Q: What does MEAM (force field) give for Pd?
A: The average volume per atom is 14.7 Å3/atom.
Measurements on Pd (Fm-3m) find a volume of 14.75 Å³/atom (diffraction).

Q: What does r²SCAN+rVV10 give for Pb$_2$O$_3$ (P2$_1$/c, no. 14)?
A: The average volume per atom is 15.3 Å3/atom.
Experiment gives Pb2O3 (P21/c) a volume of 15.28 Å³/atom (diffraction).

Q: What does DFT (PBEsol) give for TiMo$_2$Sn (Ama2, no. 40)?
A: The average volume per atom is 16.3 Å3/atom.

Task: estimate the DFT (PBEsol) result for InAl$_5$N$_6$ (R3, no. 146).
Answer: average volume per atom 11.2 Å3/atom

Task: estimate the PET-OMAD-S (machine-learned potential) result for In$_4$AlP$_4$Sb (Imm2, no. 44).
Answer: average volume per atom 25.9 Å3/atom

Task: estimate the r2SCAN meta-GGA result for Ti$_2$Ta$_3$B$_6$ (Cmmm, no. 65).
Answer: average volume per atom 10.3 Å3/atom

Task: estimate the r²SCAN+rVV10 result for AgAuAl$_2$Te$_4$ (I$\bar{4}$2m, no. 121).
Answer: average volume per atom 29.9 Å3/atom

Q: What does r2SCAN meta-GGA give for CaLaNiCu (Amm2, no. 38)?
A: The average volume per atom is 23.2 Å3/atom.

Task: estimate the r2SCAN meta-GGA result for PdP2 (Pa-3).
Answer: average volume per atom 15.8 Å3/atom

Task: estimate the r2SCAN meta-GGA result for LiBiF$_4$ (I4$_1$/amd, no. 141).
Answer: average volume per atom 13.3 Å3/atom
In the lab, LiBiF4 (I41/a) shows a volume of 13.25 Å³/atom (diffraction).

Q: What does r2SCAN meta-GGA give for Ba$_2$In$_2$O$_5$ (Pmm2, no. 25)?
A: The average volume per atom is 16.6 Å3/atom.
In experiments on Ba2In2O5 (Ima2), the volume is 16.97 Å³/atom (diffraction).

Q: What does r2SCAN meta-GGA give for Zr$_6$ZnSb$_2$ (P$\bar{6}$2m, no. 189)?
A: The average volume per atom is 22.0 Å3/atom.

Q: What does r2SCAN meta-GGA give for Ba$_8$InSn$_2$ (C2/m, no. 12)?
A: The average volume per atom is 47.2 Å3/atom.

Q: What does r2SCAN meta-GGA give for V$_3$Co$_2$SiN (Fd$\bar{3}$m, no. 227)?
A: The average volume per atom is 10.7 Å3/atom.

Q: What does r2SCAN meta-GGA give for Ta6Cr5Mn (Immm)?
A: The average volume per atom is 14.5 Å3/atom.

Task: estimate the r²SCAN+D3(BJ) result for InAl$_7$N$_5$P$_3$ (Pm, no. 6).
Answer: average volume per atom 14.1 Å3/atom

Q: What does r2SCAN meta-GGA give for Ni$_4$In$_3$Sn$_3$ (P3m1, no. 156)?
A: The average volume per atom is 18.7 Å3/atom.

Task: estimate the HSE06+D3 result for C$_6$H$_3$I$_3$ (C2/c, no. 15).
Answer: average volume per atom 20.2 Å3/atom

Task: estimate the DFT-LDA result for Zr$_4$CN$_2$O (P2/m, no. 10).
Answer: average volume per atom 11.9 Å3/atom

Task: estimate the r²SCAN+U+rVV10 result for RbMnInI$_4$ (P2$_1$/m, no. 11).
Answer: average volume per atom 41.3 Å3/atom

Q: What does r2SCAN meta-GGA give for Pd$_5$Pt$_4$In$_4$ (I4/m, no. 87)?
A: The average volume per atom is 16.4 Å3/atom.

Task: estimate the DFT-LDA result for Ti$_2$S$_2$SeTe (P3m1, no. 156).
Answer: average volume per atom 19.8 Å3/atom

Q: What does r2SCAN meta-GGA give for TiNbAlC (P$\bar{3}$m1, no. 164)?
A: The average volume per atom is 14.2 Å3/atom.

Q: What does r²SCAN+rVV10 give for Na2ZnGe2Se6 (I4/mcm)?
A: The average volume per atom is 25.5 Å3/atom.
Measurements on it find a volume of 25.62 Å³/atom (293 K, diffraction).

Q: What does r2SCAN meta-GGA give for Y$_4$Ni$_2$Ag (Cc, no. 9)?
A: The average volume per atom is 23.3 Å3/atom.

Task: estimate the r2SCAN meta-GGA result for Pd$_2$Pt$_8$Zn (C2/m, no. 12).
Answer: average volume per atom 15.0 Å3/atom

Q: What does HSE06 hybrid DFT give for Be3Zn3Se5Te (P3m1)?
A: The average volume per atom is 21.0 Å3/atom.

Q: What does DFT-LDA give for ZnSe (P4$_2$/mnm, no. 136)?
A: The average volume per atom is 23.0 Å3/atom.
Experiment gives ZnSe (F-43m) a volume of 22.55 Å³/atom (diffraction).

Q: What does r2SCAN meta-GGA give for Li$_3$Ni$_2$H$_7$ (I4/mmm, no. 139)?
A: The average volume per atom is 7.1 Å3/atom.

Q: What does rVV10 give for H (P6$_3$/mmc, no. 194) (under 4 GPa) (remark: doubtful: two programs disagree under rVV10)?
A: The average volume per atom is 6.4 Å3/atom.

Task: estimate the r²SCAN+rVV10 result for SrLaCuTe$_3$ (Cmcm, no. 63).
Answer: average volume per atom 31.6 Å3/atom

Task: estimate the r2SCAN meta-GGA result for CuAu$_9$In$_2$ (P4/mmm, no. 123).
Answer: average volume per atom 17.6 Å3/atom